Computed values

| formula | symmetry | system | method | remark | calculated band gap [eV] | measured |
|---|---|---|---|---|---|---|
| YZr3Fe8 | R3m | - | r²SCAN | - | 0.00 | - |
| Rh2RuZrB | P4/mmm, #123 | - | r²SCAN | - | 0.00 | - |
| SnPd5 | Cmmm, #65 | - | r²SCAN | - | 0.00 | - |
| SrBa | Fd-3m, #227 | - | HISS+SOC | - | 0.00 | - |
| antifluorite Na2Se | - | lattice parameters and atomic positions from r2SCAN+rVV10 | G0W0 from HSE06 | - | 4.41 | - |
| AlScY | I4mm, #107 | - | r²SCAN | - | 0.00 | - |
| La2BaSe4 | Cmcm, #63 | - | r2SCAN+rVV10 | - | 1.63 | - |
| Zn2Mg2STe3 | Pmm2, #25 | - | GGA-PBEsol | - | 1.07 | - |
| Hf2PbBaO6 | R3, #146 | - | r²SCAN | - | 4.23 | - |
| LiCmTiO4 | P4/nmm, #129 | - | HSE06 | - | 3.34 | - |
| Li2SeO4 | P21/c, #14 | - | HSE06 | - | 3.99 | - |
| Ag2PtNiO4 | P2/m, #10 | under uniaxial strain of +3% in the [010] direction, other dimensions fixed | DSH | doubtful: the k-points may have missed a band edge, or a crossing of bands | 2.07 | - |
| MnSrO3 | R-3c, #167 | ferromagnetically ordered | r²SCAN | doubtful: so small a gap may close between the k-points | 0.05 | MnSrO3 (4H hexagonal perovskite, P63/mmc): band gap 2.5 eV (film, UV-Vis transmission) |
| Mg2SiO4 | P-3m1, #164 | - | HSE06 | - | 6.67 | Mg2SiO4 (forsterite, Pnma): band gap 8.7 eV (300 K, normal-incidence specular reflectance) |
| AgScSe2 | P3m1, #156 | in the ScAgS2 lattice | HSE06 | - | 1.71 | - |
| AlMo2Ti3 | P4/mmm, #123 | under 12 GPa | optB88-vdW | - | 0.00 | - |
| (1 0 0)-oriented PbCs2Br4 surface | C2/m, #12 | d_slab = 18.7 Å | HSE06 | - | 3.67 | - |
| AcCsS2 | P63/mmc, #194 | - | HSE06 | - | 3.70 | - |
| Sn8Be16TcGe7As32 | P-4, #81 | - | r²SCAN | - | 0.28 | - |
| PbS | I4/mmm, #139 | - | HSE06 | - | 0.86 | PbS (NaCl type, Fm-3m): band gap 0.42 eV (300 K, direct) |
| Ca7Zr4TiO16 | Cm | - | r²SCAN | - | 0.74 | - |
| Ba3Sb2O | Pbam, #55 | - | HSE06 | - | 0.95 | - |
| Al3CuSr | Fmm2, #42 | - | HSE06 | - | 0.00 | - |
| InBPAs | R3m, #160 | - | BEEF-vdW | - | 0.00 | - |
| AlLiP2S6 | P-31c, #163 | - | HSE06+D3 | - | 3.65 | - |
| Sc2Zn2O5 | P-3m1 | - | GW (G0W0 from PBE) | - | 3.81 | - |
| Zn2AgTe3 | Cc, #9 | - | HSE06 | - | 0.00 | - |
| Sn2Pd6Si | - | slab cut parallel to the (10-10) plane, ~12 Å thick, indexed on the ordered crystal's axes, outermost Pd replaced by Ni | HSE06 | - | 0.00 | - |
| TiSn2NbS8 | P3m1 | - | rVV10 | - | 0.00 | - |
| Mg2GeS4 | I-42m, #121 | - | r²SCAN | - | 3.28 | - |
| HgPbS | Pmn21 | - | r²SCAN | - | 0.46 | - |
| InZnON | P3m1, #156 | - | r²SCAN | - | 0.28 | - |